[LDA] YGe₂ (space group P6/mmm): mean atomic volume = 20.3 Å3/atom
[HISS] Mg₃Cd₅C₄ (space group P4̄3m): mean atomic volume = 14.9 Å3/atom
[vdW-DF2] ZnSb₂Te (space group R3m): mean atomic volume = 37.0 Å3/atom
[MACE-MPA-0 (machine-learned potential)] Gd₂Rh₃Al (space group R3̄m), at a pressure of 2.5 GPa: mean atomic volume = 18.1 Å3/atom
[r2SCAN+U] Cu₃OsO₆ (space group Ia3̄): mean atomic volume = 10.7 Å3/atom
[LDA] Ca₃Ag₂Ga (space group P4/mmm): mean atomic volume = 22.9 Å3/atom
[r²SCAN] BaCa₂MoN₄ (space group Pmn2₁): mean atomic volume = 18.3 Å3/atom
[r2SCAN+U] Cu₅O₂(AsO₄)₂ (space group P1̄): mean atomic volume = 11.9 Å3/atom
[PET-OMat-S (machine-learned potential)] WMoSi₂C₄ (space group P3m1), uniaxial strain ε = +2% along [0001]: mean atomic volume = 11.7 Å3/atom
[PET-MAD-S 1.6 (machine-learned potential)] AgAuCuVTe4 (space group P222): mean atomic volume = 29.6 Å3/atom
[r²SCAN] NdCdAsO (space group R3̄m): mean atomic volume = 20.7 Å3/atom
[PET-OMat-S (machine-learned potential)] Nb3Al (space group P4/mmm): mean atomic volume = 17.7 Å3/atom
[r²SCAN] RbSi₂BO₆ (space group P2₁2₁2₁): mean atomic volume = 12.8 Å3/atom
[r²SCAN] Ta2Nb3In (space group P4/mmm): mean atomic volume = 18.6 Å3/atom
[r2SCAN+rVV10] Na₄Pu₃HfTe₈ (space group R3̄m): mean atomic volume = 31.4 Å3/atom
[r2SCAN+D3(BJ)] ramsdellite-type TiO₂, uniaxial strain ε = +2.4% along [001]: mean atomic volume = 11.2 Å3/atom [measured: unstrained TiO2 (Pnma): volume = 11.43 Å³/atom (diffraction)]